## Ta₃N in C2/m
r²SCAN results
formation energy: -0.73 eV/atom

## chalcostibite copper antimony disulfide in Pnma
HSE results
calculated smallest direct gap: 1.609 eV
measured: smallest direct gap = 1.45 eV (powder, diffuse reflectance)

## indium trihydride (InH₃) in Immm
HSE06+D3(BJ) results
calculated band gap: 0.00 eV

## Sc₂Ru₃Al₂ in C2/m
r²SCAN results
mean interband ε2 from 800 to 2500 nm: 36

## SnTc₂O₈ in P3̄
vdW-DF3-opt2 results
formation energy: -1.48 eV/atom

## ordered BeSe₀.₅S₀.₅ in I4̄2d
r²SCAN results
hole mass (in the ab plane): 0.68 m_e
hole mass (along c): 0.67 m_e

## La₂Ru₂Zn₃ in C2/m
r²SCAN results
absorption of a small sphere in water (400 to 700 nm): 15 μm²/μm³
absorption of a small sphere in water (700 to 1350 nm): 5.3 μm²/μm³

## ordered Ge₀.₇₅Sn₀.₂₅S₀.₇₅Se₀.₂₅ in R3m
GGA-PBEsol results
lowest optical phonon at the zone centre (negative if imaginary): 47.99 cm⁻¹

## half-Heusler ScPtSb, n-type conduction
r²SCAN + spin-orbit coupling results
remark: The undoped crystal's own electrons and holes change the coefficient by 10 μV/K or more up to 10¹⁸ per cm³ at 600 K and up to 10¹⁹ at 900 K, and the second set's often at heavier doping and lower temperature too. Those values, of which some even have their sign reversed, hang on the gap, and on giving electrons and holes the same relaxation time. HSE06 gives these bands a gap of 0.79 eV
Seebeck coefficient at 600 K (doping 1e+18 per cm³): -374 μV/K
Seebeck coefficient at 600 K (doping 1e+19 per cm³): -519 μV/K
Seebeck coefficient at 600 K (doping 1e+20 per cm³): -328 μV/K
Seebeck coefficient at 600 K (doping 1e+21 per cm³): -144 μV/K

## Ta2CN in P3m1, (11-20) surface, 9.7 Å film
DFT-LDA results
work function: 4.09 eV

## SnGeSiO₆ in P312
r²SCAN results
bulk modulus: 248 GPa

## CuMn₅Te₈ in F4̄3m
r²SCAN+rVV10 results
formation energy: -0.41 eV/atom

## Sc₁₀Sn₃As₃ in P6̄2m
r²SCAN results
formation energy: -0.95 eV/atom

## indium sulfide (In₂S₃) in Cmc2₁
r²SCAN+rVV10 results
layer thickness between outermost nuclei: 7.06 Å
layer spacing in the crystal: 9.46 Å
shortest contact between layers: 3.69 Å

## nickel chromate (NiCrO₄) in Cmcm
r²SCAN+U results
bulk modulus: 85 GPa

## Cs2Sb in Pnma
r²SCAN+rVV10 results
formation energy: -0.62 eV/atom

## Rb₂K₃NpO₆ in C2/m
r²SCAN shifted to the HSE06 gap results
refractive index at long wavelengths: 1.78
electronic permittivity: 3.18
refractive index at 589 nm: 1.83
birefringence at long wavelengths: 0.013
birefringence at 589 nm: 0.016
Abbe number: 23

## SnGeO₃ in P2₁/c
r²SCAN+rVV10 results
volume: 17.5 Å³/atom

## Au₃Sn₂Bi₃ in Cmcm
r²SCAN+rVV10 results
states at the Fermi level: 0.39 per eV per atom

## BaPdV₂O₈ in P3̄, at 300 K
r²SCAN results
frequency below which heat is carried in 100 nm grains (50%): 79 cm-1
frequency below which heat is carried in 100 nm grains (90%): 419 cm-1

## Co₂FeAl in Fm3̄m, +0.75% uniaxial strain along [111]
r²SCAN results
lowest optical phonon at the zone centre (negative if imaginary): 248.0 cm⁻¹

## BaIn₂(P₂O₇)₂ in C2/c
r²SCAN results
bulk over shear modulus: 1.40
longitudinal sound speed: 5.16 km/s
transverse sound speed: 3.12 km/s
mean sound speed: 3.45 km/s
Debye temperature: 433 K
minimum lattice thermal conductivity: 1.1 W/(m K)

## Pd₉Te in Cmmm
r²SCAN results
volume: 15.6 Å³/atom

## Ti₄VSi₃ in I4/mcm
r²SCAN results
field gradient Vzz (Ti): -0.94 ×10²¹ V/m²
field gradient's asymmetry (Ti): 0.87
quadrupole coupling size (Ti): 5.63 MHz
highest NQR line (Ti): 1.11 MHz
field gradient Vzz (V): -3.46 ×10²¹ V/m²
field gradient's asymmetry (V): 0.00